First-principles data

We ran r²SCAN+rVV10 on O8V2W (space group Pmmn, no. 59) and found that its volume is 12.8 Å³ per atom.
When Ga2SeTe (space group Ima2, no. 46) (+3% biaxial strain in the (001) plane) is calculated with r2SCAN, the volume is 27.0 Å³ per atom.
When As2Ga3InN2 (space group R3m, no. 160) is calculated with r²SCAN+SOC, the volume is 17.9 Å³ per atom.
Measurements on AuBr (P42/ncm) find a volume of 28.02 Å³/atom (diffraction). When AuBr (space group P42/ncm) is calculated with r²SCAN+rVV10, the volume is 27.2 Å³ per atom.
We ran HSE06 on FeNiP (space group P-62m, no. 189) (remark: doubtful) and found that its volume is 11.8 Å³ per atom.
When AgMg3Rh2Y3 (space group P-62m, no. 189) is calculated with r2SCAN, the volume is 21.4 Å³ per atom.
When BeMo2CN2 (space group R3m) is calculated with r2SCAN, the volume is 9.3 Å³ per atom.
We ran r2SCAN on CsSc3Hf2N6 (space group P-3m1) and found that its volume is 13.3 Å³ per atom.
When In2Lu (space group P6/mmm, no. 191) is calculated with SevenNet-l3i5 (machine-learned potential), the volume is 24.6 Å³ per atom.
When NbMnB3 (space group Cmcm) is calculated with r2SCAN, the volume is 9.0 Å³ per atom.
When BiRh3Te5 (space group P2/m) is calculated with r2SCAN, the volume is 24.3 Å³ per atom.
When AuBa2P (space group Fm-3m, no. 225) is calculated with r2SCAN, the volume is 30.5 Å³ per atom.
When Al3InN2P2 (space group Cmm2, no. 35) is calculated with r2SCAN, the volume is 16.0 Å³ per atom.
We ran HSE06 on B4Nb3Ta (space group Pm-3m, no. 221) (+0.8% uniaxial strain along [110]) and found that its volume is 12.1 Å³ per atom.
We ran r2SCAN on AgAuO4Y2 (space group P-6m2, no. 187) and found that its volume is 16.5 Å³ per atom.
When MoWPt4 (space group C2/m) (-0.8% biaxial strain in the (100) plane) is calculated with PBEsol, the volume is 14.8 Å³ per atom.
We ran r²SCAN+U on Br5ClCs2U (space group I4mm, no. 107) and found that its volume is 38.6 Å³ per atom.
We ran EAM (force field) on Ni7Ta (space group Fm-3m, no. 225) and found that its volume is 11.4 Å³ per atom.
When CuMnNiTe3 (space group P21/m, no. 11) is calculated with r²SCAN+rVV10, the volume is 23.0 Å³ per atom.
We ran rev-vdW-DF2 on Ba3Ti2O7 (space group Fmm2) (at 7.5 GPa) and found that its volume is 13.8 Å³ per atom.
We ran PET-MAD-S 1.6 (machine-learned potential) on AuHf5 (space group Cmmm, no. 65) (remark: doubtful: it relaxed to a cell whose proportions differ from the given one's by over 8%) and found that its volume is 20.7 Å³ per atom.
When Ir4Zn9Zr11 (space group Cmmm, no. 65) is calculated with r2SCAN, the volume is 18.5 Å³ per atom.
When CaPdPtGe2 (space group I-4m2) is calculated with r2SCAN, the volume is 18.8 Å³ per atom.
When Mg5Rh6V (space group Cmmm, no. 65) is calculated with r2SCAN, the volume is 14.5 Å³ per atom.
We ran PET-OMat-S (machine-learned potential) on Fe4Ir (space group I4/m, no. 87) (+2.4% biaxial strain in the (100) plane) and found that its volume is 12.7 Å³ per atom.
We ran r2SCAN on Ba5Zn2In (space group I4/mcm) and found that its volume is 42.7 Å³ per atom.
We ran r²SCAN+rVV10 on BiBr6Ce (space group C2/m, no. 12) and found that its volume is 35.5 Å³ per atom.
When Hf2NiSi4SbTe (space group Cmmm) is calculated with r2SCAN, the volume is 17.8 Å³ per atom.
When Hf5MnN6 (space group C2/m, no. 12) is calculated with r2SCAN, the volume is 11.5 Å³ per atom.
We ran r2SCAN on CuF2LiNaO (space group P21/m, no. 11) and found that its volume is 10.5 Å³ per atom.
We ran r2SCAN on Co4Fe8Te3Se9 (space group Pm) and found that its volume is 23.1 Å³ per atom.
We ran HSE06 on SrPtCuZn (space group R3m) (+1.6% uniaxial strain along [1-100]) and found that its volume is 22.1 Å³ per atom.